Computed values

Q: What does optB86b-vdW give for Li2H (space group #164)?
A: The E_form is -0.3 eV atom⁻¹.

Task: estimate the vdW-DF3-opt2 result for Bi2CdPdO6 (space group #146).
Answer: potential well depth ΔE of the polar state -20.5 meV atom⁻¹ and polarisation reversal barrier 69.7 meV atom⁻¹

Task: estimate the PBE0 result for ScAlN2 (space group P-4m2) (-1.6% biaxial strain in the (001) plane).
Answer: theoretical E_g (direct) 5.063 eV

Q: What does r2SCAN give for Nb4NiGe (space group P4/mcc)?
A: The volume per atom is 16 Å^3/atom.

Q: What does PBEsol give for antifluorite K2O (space group #225) (remark: doubtful)?
A: The average linear CTE at 300 K is 33.12 ppm/°C and the Grüneisen parameter at 300 K is 1.687.

Task: estimate the PBEsol with the coupling to phonons result for LaPb2 (space group #65).
Answer: Sommerfeld coefficient 5.56 mJ/(mol K²)

Task: estimate the HSE06 result for ReAlSi (space group C2).
Answer: theoretical bandgap 0.9 eV

Q: What does r2SCAN+U give for Na4CuFe3O8 (space group #166)?
A: The highest magnetic moment on any atom is 4.02 μ_B, the J_s is 0.00 T and the energy gain of the FM state over the most stable alternative spin configuration is -2 meV per magnetic atom.

Q: What does GFN1-xTB (tight binding) give for ordered Sn0.25Si0.75 (space group #115) (uniaxial [100] strain of -1.6%)?
A: The volume per atom is 24 Å^3/atom.

Experiment gives unstrained SnO2 (P42/mnm) a C33 of 449.6 GPa (single crystal), a C44 of 103 GPa (single crystal, ultrasonic pulse superposition) and a Poisson's ratio of 0.29 (298 K). Experiment gives unstrained SnO2 (cassiterite (rutile structure), P42/mnm) a C13 of 155.5 GPa (298 K).
Q: What does PBEsol give for tetragonal rutile SnO2 (-1.6% biaxial strain parallel to (001))?
A: The elastic tensor component C13 is 160.8 GPa, the elastic tensor component C33 is 404.0 GPa, the elastic tensor component C44 is 95.29 GPa, the strain energy is 6.055 meV atom⁻¹, the ⟨σ_∥⟩ (tension positive) is -4.841 GPa and the Poisson's ratio (Hill) is 0.319.

Q: What does r2SCAN give for ScNi4Be8 (space group #139)?
A: The magnetization M is 0.0 μB/atom.

Q: What does r2SCAN with spin-orbit coupling give for LaIrGe3 (space group #107)?
A: The mean spin-splitting energy ⟨ΔE⟩ at E_F (r²SCAN) is 133 meV.

Q: What does PBE+D3(BJ) give for a sheet of HfZrVSe6 (space group #156) (N = 2 layers)?
A: The cleavage energy is 0.4 J/m2.

Task: estimate the GLLB-SC result for RbYS2 (space group #166).
Answer: orientationally averaged effective hole mass (harmonic average) 0.672 m_e

Task: estimate the LDA result for Rb2AgPdCl5 (space group #123).
Answer: volume per atom 26 Å^3/atom

Q: What does PET-OMat, quasi-harmonic to first order (on a structure that the potential relaxed and DFT didn't) give for LaRhGeSi (space group #63)?
A: The mean linear thermal expansivity at 300 K calculated with a machine-learned force field (MLFF) is 10.1 ppm/°C, the Grüneisen γ (300 K, ML potential) is 1.49, the a-axis CTE at 300 K (MLIP) is 20.9 ppm/°C, the coefficient of thermal expansion in the b direction at 300 K calculated with a machine learning interatomic potential is 1.7 ppm/°C and the α_c (300 K, MLIP) is 7.6 ppm/°C.

Q: What does r2SCAN+rVV10 give for FeOI (space group Pmmn)?
A: The volume per atom is 20 Å^3/atom.

Task: estimate the phonons alone in PBEsol, at 300 K result for Th2NiC2 (space group #139).
Answer: 300 K mean free path of conduction electrons 12.7 nm

Experimentally, NiSb2 (ε, Pnnm) has a formation enthalpy of -74.1 kJ/mol.
Q: What does r2SCAN+rVV10 give for NiSb2 (space group #205)?
A: The E_form is -0.2 eV atom⁻¹.

In the lab, BiOF (P4/nmm) shows a band gap of 3.6 eV (approximate value).
Q: What does HSE06 give for zavaritskite (BiOF)?
A: The theoretical E_g^dir is 4.50 eV.

Task: estimate the r2SCAN, for the best-conducting or the mean polarisation result for PdCu3Zn4 (space group #229).
Answer: energy of the lowest-lying plasmon mode for the most conducting or the mean polarization 2.77 eV

Task: estimate the HSE06 result for LaInTe2 (space group #166).
Answer: theoretical E_g^dir 1.56 eV

Q: What does r2SCAN give for YPdGe (space group #44)?
A: The volume per atom is 20 Å^3/atom.

As measured, LiGaO2 (Pna21) has a volume of 10.75 Å³/atom (diffraction).
Task: estimate the HSE06 result for LiGaO2 (space group I-42d).
Answer: volume per atom 11 Å^3/atom

Task: estimate the PBE result for GaBAs2 (space group #115) (uniaxial [110] strain of -2.4%).
Answer: theoretical E_g (direct) 0.557 eV

Task: estimate the PBEsol result for La2CeO5 (space group #166) (temperature: 300).
Answer: proportion of heat-carrying phonon scattering caused by 4-phonon interactions at 300 K (Peierls-Boltzmann equation, DFT-PBEsol) 11 % and Λ_50 (PBEsol phonon BTE, 300 K) 12.2 nm

Q: What does PBE give for a (11-20) film of ordered In0.5Al0.5N (~8 Å thick, indexed on the ordered crystal's axes)?
A: The EA is 4.0 eV.

Q: What does r2SCAN+U give for AgCoF3 (space group #2)?
A: The mass density is 5.35 g/cc and the decomposition energy (negative if stable) is 40 meV atom⁻¹.

Q: What does strained cells' stresses (r2SCAN) give for ordered Cd0.25Zn0.75S (space group #215)?
A: The longitudinal elastic stiffness given to AMSET is 112 GPa.

Task: estimate the r2SCAN result for CuSeO4 (space group #63).
Answer: average binding energy E_b of Li in the voids of the host lattice 3.03 eV atom⁻¹, volume increase of the Li-filled structure relative to the unfilled host 31.9 %, V_avg for Li intercalation 3.03 V, moles of Li atoms taken up per mole of host formula units 1 and energy of the Li-filled structure relative to competing phases 166 meV atom⁻¹

Q: What does r2SCAN+rVV10 give for KRe3O2N4 (space group #38)?
A: The volume per atom is 14 Å^3/atom.

Q: What does r2SCAN+rVV10 give for LaPdSi3 (space group #65)?
A: The magnetization M is 0.0 μB/atom.